PbAt2 (No. 166), 2D sheet, N = 2 layers
functional: HISS+SOC
calculated direct gap E_g,dir: 1.180 eV

MoMnNaO5 (No. 8)
functional: r2SCAN+U
volume: 14 Å³ per atom

bismuth fluoride (BiF3) (No. 63), (001) slab, d_slab = 10.9 Å
functional: r2SCAN+D4+SOC
calculated band gap E_g: 4.4 eV

tantalum phosphide (TaP) (No. 109), -3.6% [001] uniaxial strain, lateral dimensions fixed
functional: PBEsol
remark: without LO-TO splitting
highest Γ-point phonon frequency: 429 cm⁻¹
observed: unstrained TaP (non-centrosymmetric body-centred tetragonal (NbAs type), I41md): highest zone-centre phonon 410.9 cm⁻¹ (single crystal, 300 K, polarized micro-Raman)

Cs2KTaPo4 (I-42m)
functional: HSE06
calculated smallest valence-to-conduction band separation at the same k-point: 1.76 eV
calculated E_g^SOC: 1.28 eV
calculated lowest direct bandgap including spin-orbit interaction: 1.28 eV

BeNaAs (No. 194)
functional: HSE06 with spin–orbit coupling
ratio of a-axis electrical conductivity to relaxation time at 900 K without doping: 0.00015 ×10¹⁸ per Ω m s
c-axis electrical conductivity per relaxation time σ/τ of the undoped material at 900 K: 5.8e-05 ×10¹⁸ per Ω m s

tetragonal AlInP2(100) [zincblende (110)] covered by rhombohedral Sr3V2O8(0001)
functional: r2SCAN+rVV10
separation work: 0.68 J m-2
minimum distance across the interface d_min: 1.79 Å
interface dipole potential step ΔV: -2.93 eV

mercury(II) fluoride (HgF2) (No. 62), +1% [100] uniaxial strain
functional: PET-OMAD-S+D3(BJ) (machine-learned potential)
lowest zone-centre optic mode frequency (negative when imaginary): 38.86 cm⁻¹

SnRh2Y (No. 194)
functional: r2SCAN
mean atoms-in-molecules (AIM) basin volume for Y: 14.8 Å^3
mean atoms-in-molecules (AIM) basin volume for Rh: 21.1 Å^3
mean atoms-in-molecules (AIM) basin volume for Sn: 20.4 Å^3

C30H24CuN6O10S2 (P-1)
functional: r2SCAN+rVV10
volume: 10 Å³ per atom

IrNi (No. 12)
functional: r2SCAN
mean atoms-in-molecules (AIM) basin volume for Ni: 9.9 Å^3
mean atoms-in-molecules (AIM) basin volume for Ir: 15.0 Å^3

Ga2Ca3 (No. 71)
functional: r2SCAN
remark: metallic, and in good metals electrons carry most of the heat
Pugh's ratio B/G: 1.51
longitudinal sound velocity v_L: 4.55 km/s
transverse speed of sound: 2.70 km/s
mean sound speed: 2.99 km/s
Debye temperature: 296 K
glass limit of κ_lat: 0.61 W/(m K)

Gd2SCl4 (001) (No. 15), d_slab = 3.4 Å
functional: PBEsol
calculated band gap E_g: 1.4 eV

melt-quenched amorphous Si33.33O66.67 (at.%), Ge_Si defect, site-to-site average
functional: HSE06
remark: this method missed its lab check; a learned potential made the glass; HSE06 spreads holes too much in silica; often inside a band
unrelaxed charge transition level from E_VBM, -1 → -2 in the -1 geometry: 8.48 eV
unrelaxed charge transition level, energy below E_CBM, -1 → -2 in the -1 geometry: -0.99 eV

Ga3NiCa (No. 63)
functional: r2SCAN
interband contribution to ε_2 at 3 eV: 14
interband contribution to ε_2 at 5 eV: 7.7

ZnBi2O4 (No. 130)
functional: r2SCANh, of the electrons alone, at long wavelengths
optical birefringence: 0.066
n: 2.227